Calculated properties

Crystal; Space group; Theory; Result; experiment
tetragonal Cu1 Fe1 Se2; I-42d, No. 122; hybrid DFT (HSE06); calculated E_g^dir 1.52 eV; -
La6PtBr10; P-1; hybrid DFT (HSE06); calculated E_g^dir 0.69 eV; -
rhombohedral Br4 Mg2 Na3 P1; R-3m, No. 166; hybrid DFT (HSE06); calculated E_g^dir 3.48 eV; -
orthorhombic Ga1 Li1 N4 Si2; Cmc21, No. 36; hybrid DFT (HSE06); "calculated E_g^dir 5.07 eV; mass per unit volume 4.01 g/cm3"; -
alpha-TeO2; -; hybrid DFT (HSE06); calculated E_g^dir 4.21 eV; smallest direct gap 3.79 eV (alpha-TeO2 (paratellurite), powder, diffuse reflectance spectroscopy)
orthorhombic Hf1 I2; Pmn21, No. 31; hybrid DFT (HSE06); "calculated E_g^dir 1.07 eV; mass per unit volume 6.84 g/cm3; energy above the convex hull of competing phases 68 meV atom⁻¹"; -
tetragonal Cl1 P1 Sr2; I41/amd, No. 141; hybrid DFT (HSE06); calculated E_g^dir 1.96 eV; -
monoclinic Ba2 O6 Po1 Pu1; C2/m, No. 12; hybrid DFT (HSE06); calculated E_g^dir 3.04 eV; -